Crystal & Symmetry & System & Method & Volume [Å³ per atom] & measured \\
\hline
orthorhombic chlorotrifluorosilane (SiClF$_{3}$) & Cmc2$_{1}$, orthorhombic & at 3 GPa & MACE-MPA-0+D3(BJ) (machine-learned potential) & 15.8 & - \\
trigonal YInN$_{2}$ & P3m1, trigonal & - & PET-OMat-S (machine-learned potential) & 17.2 & - \\
hexagonal BaSrPt$_{4}$Sn$_{2}$ & P$\bar{6}$m2, hexagonal & - & r²SCAN & 24.9 & - \\
rhombohedral NaCa$_{3}$IrO$_{6}$ & R$\bar{3}$c, rhombohedral & - & r²SCAN & 12.4 & - \\
perovskite cesium calcium hydride & Pm$\bar{3}$m, cubic & - & HSE06 & 19.6 & - \\
monoclinic MgRuGa$_{2}$ & P2$_{1}$/c, monoclinic & - & r²SCAN & 16.5 & - \\
orthorhombic SiPN & Pnma, orthorhombic & - & optB86b-vdW & 14.2 & - \\
orthorhombic Pb$_{2}$ZnSSe$_{2}$ & Imm2, orthorhombic & - & TM & 24.3 & - \\
tetragonal HfPt$_{2}$Au & P4/mmm, tetragonal & - & r²SCAN & 17.1 & - \\
tetragonal Ni$_{3}$Sn & I4/mmm, tetragonal & - & r²SCAN & 12.6 & Ni3Sn (Fm-3m): volume = 13.37 Å³/atom (diffraction) \\
tetragonal SrNiBN & P4/nmm, tetragonal & - & r²SCAN & 13.2 & - \\
monoclinic FeBi$_{2}$F$_{8}$ & C2/m, monoclinic & - & r²SCAN & 14.5 & - \\
BaAg2SnTeSe3 & P1 & - & r2SCAN+rVV10 & 29.1 & - \\
trigonal barium nitride hydride (Ba$_{2}$NH) & P$\bar{3}$m1, trigonal & - & HISS+SOC & 22.9 & Ba2NH (R-3m): volume = 23.97 Å³/atom (293 K, diffraction) \\
Cs2BiOF5 & I4mm & - & r²SCAN & 22.6 & - \\
BaCu2O2 & I41/amd & +1% biaxial strain in the (001) plane & PBEsol & 16.3 & unstrained BaCu2O2 (I41/amd): volume = 16.48 Å³/atom (diffraction) \\
monoclinic PtInS$_{4}$ & C2/m, monoclinic & - & r2SCAN+rVV10 & 21.1 & - \\
tetragonal Li$_{2}$Ti$_{2}$Pt$_{2}$GaAl & P$\bar{4}$m2, tetragonal & - & r²SCAN & 14.2 & - \\
orthorhombic Pb$_{2}$SnSe$_{2}$Te & Immm, orthorhombic & - & LDA & 28.2 & - \\
tetragonal RuRh$_{2}$Pt & I4/mmm, tetragonal & - & r2SCAN+SOC & 14.0 & - \\
TaNbMo2C2N2 & Pmm2 & - & r²SCAN & 10.6 & - \\
tetragonal AlHf$_{2}$NbO$_{8}$ & I$\bar{4}$m2, tetragonal & - & SevenNet-l3i5 (machine-learned potential) & 12.3 & - \\
tetragonal TaCo$_{2}$Pd & P4/mmm, tetragonal & - & r²SCAN & 13.0 & - \\
SrH2F4 & Fddd & - & PET-MAD-S 1.6 (machine-learned potential) & 12.4 & - \\